Computed values

As measured, SrTe (Fm-3m) has a smallest direct gap of 3.6 eV (optical spectroscopy). With evGW0@r2SCAN, we obtain for hexagonal SrTe [P6_3/mmc, no. 194] a theoretical band gap of 3.28 eV.
Calculations on a lithium-for-cadmium substitution (Li_Cd) in monoclinic Cd2Si2AsP3 [C2, no. 5] with DD-RSH-CAM yield a trap level Et − Ev (-/0) of 0.03 eV and a trap depth Ec − Et (-/0) of 1.91 eV.
Calculations on M-fergusonite NbTbO4 with r²SCAN yield a shear elastic modulus of 63.3 GPa, a Young's modulus of 167 GPa, a Poisson's ratio ν of 0.32, a ρ of 7.04 g/cm^3, an incompressibility K of 149 GPa and a universal anisotropy of 0.81.
Calculations on monoclinic Li3SbO4 [P2/c, no. 13] with r2SCAN shifted to the HSE06 gap yield an index of refraction along a at a wavelength of 589 nm of 1.79, a RI at 589 nm (along b) of 1.82 and a refractive index at 589 nm normal to the ab plane of 1.83.
With r²SCAN, we obtain for monoclinic IrLi3F7 [Cm, no. 8] a closest Li–F contact distance of 1.76 Å and a closest Ir–F contact distance of 1.91 Å.
Calculations on rhombohedral ZnTmNaS3 [R3m, no. 160] (temperature: 300) with Boltzmann equation in r2SCAN+rVV10 yield an average lattice thermal conductivity at 300 K (r2SCAN+rVV10) of 4.7 W/m·K, a lattice thermal conductivity along the least conductive direction at 300 K (BTE, r2SCAN) of 2.05 W/m·K, a ratio of maximum to minimum directional lattice thermal conductivity at 300 K from the Boltzmann transport equation with the r2SCAN functional of 2.91, an average relative linewidth ⟨Γ/ω⟩ at 300 K from the r2SCAN phonon Boltzmann equation of 1.91 % and a wave-like tunneling fraction of the lattice thermal conductivity at 300 K from the Boltzmann transport equation with r2SCAN of 1.80 %.
With r2SCAN+rVV10, we obtain for monoclinic C4H14O8P2Zn [C2/c, no. 15] a convex hull distance ΔE_hull of 42 meV atom⁻¹, an atomization energy per atom of 4.28 eV/atom and a ρ of 1.94 g/cm^3.
Calculations on Cu vacancy in La3CuGeS7 [P63] with HSE06 yield a trap level Et − Ev (-/+) of 0.37 eV and a trap depth Ec − Et (-/+) of 2.33 eV.
Calculations on rhombohedral IrRh [R-3m, no. 166] with r²SCAN yield a B0 of 333 GPa.
Calculations on tetragonal Tl6SI4 [P4/mnc, no. 128] with r2SCAN+rVV10 and r2SCAN yield an electron polaron coupling constant α of 1.60, a polaron binding energy for electrons of 24 meV, a polaronic electron mass of 0.37 m_0, a hole polaron coupling constant (Froehlich alpha) of 1.83, a binding energy E_pol of a hole polaron of 28 meV and a polaron-renormalized hole effective mass of 0.53 m_0.
Calculations on a nitrogen-for-oxygen substitution (N_O) in double perovskite IrLaBa2O6 [R-3, no. 148] (1-in-18 replacement) with HSEsol yield a D(E) averaged from about 0.4 eV below to about 0.4 eV above EF of 0.014 states/eV per atom, a total spin moment per cell of 3 μB and a max. atomic spin moment ms of 1.024 μB.
Calculations on a fluorine-for-oxygen substitution (F_O) in ZrHfO4 [P2_1, no. 4] (2a site at (0.43, 0.14, 0.37)) with r2SCAN with HSE06 band edges yield a trap level Et − Ev (0/+) of 4.94 eV and a trap depth Ec − Et (0/+) of 0.77 eV.
With r²SCAN, we obtain for T′-La2CuO4 [I4/mmm] a principal EFG component Vzz at the La site of -2.23 ×10²¹ V/m², a (Vxx − Vyy)/Vzz at the La site of 0.00, a magnitude of CQ(La) of 11.1 MHz, a highest nuclear quadrupole resonance frequency of lanthanum of 2.38 MHz, a principal EFG component Vzz at the Cu site of -3.89 ×10²¹ V/m² and a (Vxx − Vyy)/Vzz at the Cu site of 0.00.
Calculations on monoclinic BiCaS2I [C2/m, no. 12] with r2SCAN+U, scaled to measurement yield an Eem(Mn²⁺) from r²SCAN+U of 2.02 eV.
Experimentally, unstrained Nb2O5 (amorphous) has a band gap of 3.4 eV. With HSE06, we obtain for monoclinic Nb2O5 [C2/m, no. 12] (+1.12% shear deformation between [100] and [010]) a theoretical band gap of 4.13 eV.
Calculations on Na6W6O19(SeO3)2 [C2] with r²SCAN yield a mean atoms-in-molecules (AIM) basin volume for Na of 8.8 Å^3, a mean atoms-in-molecules (AIM) basin volume for W of 9.1 Å^3, a mean atoms-in-molecules (AIM) basin volume for Se of 14.9 Å^3 and a mean atoms-in-molecules (AIM) basin volume for O of 15.0 Å^3.
Calculations on orthorhombic AlCu2Rh2Ti3 [Pmm2, no. 25] (biaxial ε∥ = +2.4%, (001) plane) with r²SCAN yield a reflectance at 589 nm of 51.16 %, a real part of the complex refractive index at 589 nm of 3.323, an absorption index k at 589 nm of 2.920, a real part of the complex refractive index at 193 nm of 1.237 and an absorption index k at 193 nm of 2.185.
With HSE06, we obtain for C on Si's site next to interstitial Li in alpha-quartz SiO2 [P3221] (remark: C_Si–Li_i can rearrange into a lower defect) an E_bind (Fermi energy at the valence band edge, positive means attraction) of -0.65 eV, an E_bind (Fermi energy at mid-gap, positive means attraction) of 0.16 eV and an E_bind (neutral pair from neutral constituents, positive means attraction) of 1.87 eV.
When MnTe (P63/mmc) is measured, the ordered moment is 4.62 μB (for Mn, at 2 K, by neutron diffraction, on a single crystal). With revTPSS, we obtain for MnTe [F-43m] a max. atomic spin moment ms of 4.373 μB.
Calculations on hexagonal Ba3Te2O9 [P6_3/mmc, no. 194] with r²SCAN (remark: without LO-TO splitting) yield a highest Γ-point phonon frequency of 764 cm-1.
Calculations on rhombohedral Sc2Te3 [R-3c, no. 167] with HSE06 yield a theoretical band gap of 1.05 eV.
With r2SCAN+rVV10, we obtain for triclinic C17H22O5S [P1, no. 1] a me* of 42.00 m_0.
With r²SCAN, we obtain for trigonal InPbIO6 [P312, no. 149] a Pb 6s PDOS per atom integrated over occupied states of 1.9, a VBM-referenced center of mass of the occupied Pb 6s partial DOS of -5.34 eV, a Pb 6p PDOS per atom integrated over occupied states of 0.8, a VBM-referenced center of mass of the occupied Pb 6p partial DOS of -3.62 eV, an In 5s PDOS per atom integrated over occupied states of 0.5 and a VBM-referenced center of mass of the occupied In 5s partial DOS of -5.63 eV.
Calculations on alpha-Zr2N2S (T/K = 300) with r²SCAN yield a median mean free path of heat-carrying phonons of 28 nm, a median phonon group velocity (heat-carrying modes) of 3.3 km/s and a median heat-carrier lifetime of 9.0 ps.
With r²SCAN, we obtain for orthorhombic Fe3Hf2Si4 [Cmce, no. 64] a volume dependence of the magnetic moment, ∂ln m/∂ln V of 2.62 and an incompressibility K of 179 GPa.
With PBEsol+DMFT, we obtain for tetragonal CoFe6 [I4/mmm, no. 139] a largest screened d-shell local moment in the paramagnetic phase of 2.179 μB and a maximum short-time (τ = 0) d-shell moment of 2.549 μB.
With r²SCAN, we obtain for trigonal Al6Au3Co [P3m1, no. 156] a shear elastic modulus of 55.8 GPa, a Young's modulus of 146 GPa, a Poisson's ratio ν of 0.31, a ρ of 8.28 g/cm^3, an incompressibility K of 129 GPa and a universal anisotropy of 0.61.
Calculations on monoclinic BeBaGeO4 [Cm, no. 8] with LDA yield a me* of 0.46 m_0.
With r²SCAN, we obtain for tetragonal Pt2VNb5 [P-4m2, no. 115] a volume dependence of the magnetic moment, ∂ln m/∂ln V of 2.92 and an incompressibility K of 210 GPa.
Calculations on rhombohedral AlTe [R3m, no. 160] (under an applied pressure of 4 GPa) with r2SCAN+rVV10 yield a theoretical Eg (direct) of 2.391 eV.
Calculations on orthorhombic Ru2BaO6(010) [Pbam, no. 55] (10.1 Å slab) with PBEsol+DMFT yield a largest screened d-shell local moment in the paramagnetic phase of 0.998 μB, a maximum short-time (τ = 0) d-shell moment of 1.888 μB and an effective mass enhancement of 1.952.
Calculations on tetragonal InAg2Gd [P4/mmm, no. 123] (P4/mmm chemical order, 33% hetero-pairs) with r²SCAN yield a magnetic moment per atom of 1.84 Bohr magnetons per atom.